Computed values

According to r2SCAN+rVV10 shifted to the HSE06 gap, BaCd2S3 (space group Cmc21) has a calculated absorption onset relative to the band gap of 0.08 eV, a direct absorption onset at α = 10 μm⁻¹ of 3.71 eV, an absorption coefficient at 589 nm from direct transitions of 0.00 per μm and a limiting efficiency of a 0.5-micrometre-thick solar cell based on the direct absorption spectrum of 7.2 %.

According to PET-OMAD-S (machine-learned potential), SrIn4Bi2 (space group C2/m) (on the lattice of BaIn4Bi2) (remark: doubtful: it relaxed to a cell whose proportions differ from the given one's by over 8%) has a lowest optical phonon frequency at Γ (imaginary shown as negative) of 29.24 cm-1.

According to r²SCAN, monoclinic Au₉Ti (space group C2/m) has a number of electrons in occupied 3d states per Ti atom of 2.9, an EF-referenced center of mass of the occupied Ti 3d partial DOS of -2.26 eV, a number of electrons in occupied 5d states per Au atom of 9.7 and an EF-referenced center of mass of the occupied Au 5d partial DOS of -4.53 eV.

According to r²SCAN, hexagonal NaCs₂C₆N₉ (space group P6₃/m) has an electric field gradient asymmetry η at the carbon nucleus of 0.15.

At the r²SCAN level, the triclinic Co₁₃Fe₂ (1̄13) surface (space group P1̄) (outermost layer Co13Fe2, subsurface Co13Fe2) shows an isotropic part of the surface stress tensor (positive for tension) of 2.5 N/m.

According to HSE06, Pd2Ag2Al (space group I4/mmm) has a V/N of 15.7 Å³ per atom.

According to r²SCAN, tetragonal InCo₅Mg₂B₂ (space group P4/mbm) has an In quadrupolar coupling constant CQ (absolute value) of 74.0 MHz, a maximum indium nuclear quadrupole resonance (NQR) frequency of 12.3 MHz, an electric field gradient Vzz at B of 0.51 ×10²¹ V/m², an electric field gradient asymmetry η at the boron nucleus of 0.67, a B quadrupolar coupling constant CQ (absolute value) of 0.499 MHz and a maximum boron nuclear quadrupole resonance (NQR) frequency of 0.267 MHz.

At the LDA level, Heusler Fe₂MnSi (biaxial ε∥ = +0.8%, (110) plane) shows a net spin moment of 0.75 Bohr magnetons per atom. In the lab, unstrained Fe2MnSi (Fm-3m) shows a saturation moment per atom of 0.55 μB (polycrystal, 3 K, vibrating sample magnetometry).

According to r²SCAN, hexagonal Sn₂CoSc₆ (space group P6̄2m) has a reflectivity for light of wavelength 450 nm of 43 %, a reflectivity for light of wavelength 550 nm of 45 %, a reflectivity for light of wavelength 633 nm of 47 % and a reflectivity for light of wavelength 650 nm of 48 %.

At the GW (G0W0 from HSE06) level, monoclinic V₂LiNaSe₃S (space group C2/m) shows a calculated lowest direct band-gap energy E_dir of 1.163 eV.

According to vdW-DF, tetragonal In₄GaN₅ (space group I4̄m2) has a V/N of 16.1 Å³ per atom.

At the r²SCAN level, K2SrP4O12 (space group I-4) shows a Raman shift of the strongest line of 1158 cm-1, a percentage contribution of the strongest mode to the total integrated Raman intensity of 24, a Raman efficiency (strongest line) of 36 ×10⁻⁹ per cm per sr, a total Raman scattering efficiency of 150 ×10⁻⁹ per cm per sr and a directionally averaged high-frequency permittivity of 2.35.

At the r²SCAN level, a neutral La vacancy in LaIr2Si2 (space group P4/nmm) (La-rich) shows an unrelaxed defect formation energy of 4.72 eV and a Δμ_tot of 0.0 μB.

At the r²SCAN level, RhSbS (space group Pmn21) shows an E_form of -0.65 eV per atom.

According to r2SCAN + spin-orbit coupling, electrons as charge carriers in orthorhombic CaO₂ (space group Pna2₁) has a thermopower S with 1e+18 carriers/cm³ at 600 K of -833 μV/K, a thermopower S with 1e+19 carriers/cm³ at 600 K of -635 μV/K, a thermopower S with 1e+20 carriers/cm³ at 600 K of -437 μV/K and a thermopower S with 1e+21 carriers/cm³ at 600 K of -240 μV/K.

According to r²SCAN, hexagonal IrV₃Nb₂ (space group P6₃/mmc) has an electric field gradient asymmetry η at the niobium nucleus of 0.00, a Nb quadrupolar coupling constant CQ (absolute value) of 1.12 MHz, a maximum niobium nuclear quadrupole resonance (NQR) frequency of 0.186 MHz and an electric field gradient asymmetry η at the vanadium nucleus of 1.